- Al2In6O in Fm-3m, in the Y6Al2O lattice: HSE06 DOS within ~0.2 eV of EF 0.399 states/eV per atom
- PtSeS in P3m1, (0001) face: r²SCAN+rVV10 E_surf 0.23 J m-2
- Y3MgPd12 in P4/mmm: r²SCAN formation energy from the elements -0.77 eV/atom
- Si0.4286N0.5714 glass, Se substitutional on N, mean over defect sites, Fermi level at the valence band maximum, relative to trigonal Se and gas-phase N2 molecules: r²SCAN (remark: the same calculation in HSE06 failed its lab check in oxides; a learned potential made the glass; a lower structure may be missing) ΔHf of the defect, charge state +2 3.19 eV, ΔHf of the defect, charge state +1 2.88 eV, ΔHf of the defect, charge state 0 4.56 eV, ΔHf of the defect, charge state -1 6.41 eV
- InIr2Zr in Fm-3m: GGA-PBEsol (remark: without LO-TO splitting) highest-frequency Γ mode without LO–TO splitting 188 cm^-1
- LaPt2CuAl in I-4m2: r²SCAN bulk resistivity times mean free path along the axis where the product is largest 19.0 ×10⁻¹⁶ Ω m²
- Zr2Ti2Fe2As3 in P1: GGA-PBEsol theoretical band gap 0.00 eV
- NbCu2NdRa2O8 in P4/mmm: r²SCAN net magnetisation without the 4f contribution 0.00 μB per formula unit
- hollandite-type Ir4KO8 in I4/m, (110) face: GGA-PBEsol WF 3.99 eV
- InAs0.375Sb0.625/In0.625Al0.375Sb heterostructure (substrate: InAs0.375Sb0.625(001)): HSE06+SOC (remark: a layer has next to no gap) ΔEc (second layer relative to the first layer) 0.805 eV, ΔEv (first layer relative to the second layer) -0.007 eV, theoretical band gap of the first layer -0.027 eV, theoretical band gap of the second layer 0.772 eV
- AgCuZrTe3 in C2/m: HSE06+SOC undoped electrical conductivity over relaxation time at room temperature 6.7e-05 ×10¹⁸ per Ω m s, undoped electrical conductivity over relaxation time at 600 K 0.033 ×10¹⁸ per Ω m s, undoped electrical conductivity over relaxation time at 900 K 0.32 ×10¹⁸ per Ω m s
- Au3RhLa4 in Pmm2: r²SCAN elastic constant C11 85.5 GPa, elastic constant C12 53.0 GPa, elastic constant C13 62.1 GPa, elastic constant C22 92.7 GPa, elastic constant C23 66.3 GPa, elastic constant C33 108 GPa
- SrY5Te6 in C2/m: r²SCAN+rVV10 volume-specific absorption cross-section σ_abs/V of a small sphere in H₂O (400–700 nm) 19 μm²/μm³, volume-specific absorption cross-section σ_abs/V of a small sphere in H₂O (700–1350 nm) 24 μm²/μm³
- Au (001)/MgF2 (110): r²SCAN+rVV10 film–substrate separation 2.20 Å
- thallium formate in Pnna, S substitutional on O: r²SCAN with HSE06 band edges (remark: further charges may be stable) no-phonon line energy for electron trapping by the defect in charge state +1 3.49 eV, relaxation energy E_rel (electron capture, initial charge +1) 1.23 eV, mean energy of the phonons coupled to electron capture by a center of charge +1 48 meV, classical barrier for nonradiative electron capture in the +1 charge state 1.04 eV, luminescence peak if a centre of charge +1 captures an electron radiatively 2.26 eV, full width at half maximum of the emission band at room temperature for electron capture at charge +1 0.67 eV
- GaGd4SbS9 in Aea2: LAK atomic volume 23.5 Å^3/atom; vs lab value: volume 22.16 Å³/atom (293 K, diffraction)
- ZrTa3B4 in Pmm2: r²SCAN elastic constant C44 229 GPa, elastic constant C55 201 GPa, elastic constant C66 254 GPa
- BiMnO5P in P-1: r²SCAN+U E above hull 0.0 meV atom⁻¹, density ρ 5.91 g/cm³, DFT+SOC formation energy -2.125 eV/atom
- HgB2F6 in C2/c: r²SCAN+rVV10 Bader volume averaged over Hg sites 42.4 Å3, Bader volume averaged over B sites 1.3 Å3, Bader volume averaged over F sites 16.7 Å3
- BiBa2Cl in R-3m: r²SCAN+SOC r2SCAN+SOC band gap 0.54 eV
- Cu2TlO2 in Imma: r²SCAN atomic volume 15.0 Å^3/atom; vs lab value: volume 14.99 Å³/atom (diffraction)
- Ti2Ag3NaS6 in P31m: r²SCAN+rVV10 atomic volume 19.6 Å^3/atom
- AlGaIrNi in P4mm: r²SCAN lightness in the CIE L*a*b* color space 71, CIELAB red-green coordinate a* 4, b* value 7, colour coordinate C* (CIELAB) 8
- Cu4Pt3Ti2 in C2/m: r²SCAN bare conduction-electron plasma energy Ep 3.72 eV, unscreened plasma energy (minimum over polarisation directions) 3.08 eV, first (lowest) plasmon energy 12.83 eV, αs (opaque sample) 43 %, visible light transmission (VLT) through a 10 nm film 14 %, width of the photon-energy range with hyperbolic dispersion 0.00 eV
- kesterite SnZnCuAgSe4, vacancy on the Ag sublattice, optimal growth conditions for forming the defect: r²SCAN+rVV10 with HSE06 band edges formation energy (EF = Eg/2) 0.37 eV
- cubic SrS (100) on orthorhombic KAuO2 (010): r²SCAN+rVV10 with HSE06 band edges ΔEv (film relative to the substrate) -0.597 eV, ΔEc (film relative to the substrate) -0.0805 eV
- Sn2BiYO7 in Imma: r²SCAN per-atom electron population of the occupied Sn(5s) states 0.6, occupied Sn 5s band centre relative to the VBM -6.41 eV, per-atom electron population of the occupied Sn(5p) states 0.9, occupied Sn 5p band centre relative to the VBM -3.90 eV, per-atom electron population of the occupied O(2p) states 5.0, occupied O 2p band centre relative to the VBM -2.41 eV
- CsRb2Mg3H9 in R3m: PET-OMAD-S+D3(BJ) (machine-learned potential) atomic volume 14.3 Å^3/atom
- Zr3NbC4 in R-3m: r²SCAN density ρ 6.85 g/cm³, formation energy with respect to competing phases 7 meV atom⁻¹, atomisation energy per atom 7.67 eV/atom, density of states at the Fermi energy 0.25 per eV per atom
- ordered AlAs0.2Sb0.8 in R3m, -0.8% isotropic strain within the (0001) plane: GGA-PBEsol lowest ω_opt(Γ) (< 0 if imaginary) 36.91 cm^-1, orientation-averaged phonon thermal conductivity at room temperature 25.04 W m⁻¹ K⁻¹, κL perpendicular to c at room temperature 26.64 W m⁻¹ K⁻¹, directionally averaged lattice thermal conductivity at room temperature without isotope scattering 25.42 W m⁻¹ K⁻¹
- sulphur trioxide in P21/c: r²SCAN+rVV10 formation energy from the elements -1.16 eV/atom; vs lab value: formation enthalpy -454.51 kJ/mol (beta)
- Ba3Te2S in P-3m1, holes: r²SCAN+SOC maximum power factor per unit relaxation time (PF/τ) for Seebeck magnitudes ≥ 100 μV/K at room temperature 3.1 ×10¹⁰ W/(m K² s), maximum power factor per unit relaxation time (PF/τ) for Seebeck magnitudes ≥ 100 μV/K at 600 K 12 ×10¹⁰ W/(m K² s)